Calculated properties

formula & space group & system & theory & remark & result & observed \\
\hline
BaCa3H4N4 & No. 107 & - & TASK & - & hole mass (harmonic mean over directions) 1.142 m_e & - \\
AgNb2Se4 & Pmc21 & - & r²SCAN+rVV10 & - & formation energy -0.83 eV/atom & - \\
Bi2O3 & No. 60 & - & r²SCAN & - & bulk modulus 32 GPa & Bi2O3 (alpha, monoclinic, P21/c): bulk modulus = 85.4 GPa (powder, 300 K, high-pressure synchrotron XRD) \\
H0.45B0.27N0.23C0.05 glass (1.897 g/cm3) & - & - & r²SCAN+rVV10 & a learned potential made the glass & Young's modulus 117 GPa; mean coordination 3.61; mean bond length 1.513 Å; formation energy -0.458 eV/atom; pressure 10 GPa & - \\
Mg2N4SrW & No. 31 & at 300 K & r²SCAN & - & lattice thermal conductivity (a) 13 W/(m K); lattice thermal conductivity (b) 6.4 W/(m K); lattice thermal conductivity (c) 8.7 W/(m K) & - \\
Bi2Ca2Sr & No. 164 & (0001) facet, terminated by Ca over Bi, from the bulk band edges & r²SCAN+rVV10 & - & surface ionization energy 3.15 eV & - \\
Sr2CuNpO6 & C2/m & - & r²SCAN+U & - & electrons per atom (filled shells, O 2p) 4.9; band centre from the valence band top (filled shells, O 2p) -2.66 eV & - \\
HoPd2Si2 & No. 139 & - & r²SCAN & metallic, and in good metals electrons carry most of the heat & bulk over shear modulus 2.49; longitudinal sound speed 5.08 km/s; transverse sound speed 2.60 km/s; mean sound speed 2.91 km/s; Debye temperature 339 K; minimum lattice thermal conductivity 0.87 W/(m K) & - \\
CH5ClNO3PZn & No. 14 & - & r²SCAN+rVV10 & - & gap slope with pressure 74.6 meV/GPa; theoretical gap slope with log volume -2.48 eV; theoretical least direct gap slope with log volume -2.34 eV; hydrostatic bulk modulus 33.3 GPa & - \\
AgGa6Zn & No. 12 & - & r²SCAN & - & states at the Fermi level per eV per atom of its element (Ag 4d) 0.058; states at the Fermi level per eV per atom of its element (Zn 3d) 0.014; states at the Fermi level per eV per atom of its element (Ga 4s) 0.076; states at the Fermi level per eV per atom of its element (Ga 4p) 0.30 & - \\
Ru6SbTa5 & No. 71 & Mössbauer hyperfine parameters of 121Sb & r²SCAN & - & isomer shift against InSb (Sb) 3.51 mm/s; quadrupole coupling (Sb) 2.16 mm/s; field gradient Vzz (Sb) -4.92 ×10²¹ V/m²; field gradient's asymmetry (Sb) 0.43 & - \\
CaF6NiSr & No. 163 & - & r²SCAN+U & - & field gradient Vzz (Sr) -0.76 ×10²¹ V/m²; field gradient's asymmetry (Sr) 0.00; quadrupole coupling size (Sr) 5.57 MHz; highest NQR line (Sr) 0.928 MHz; field gradient Vzz (Ca) 2.42 ×10²¹ V/m²; field gradient's asymmetry (Ca) 0.00 & - \\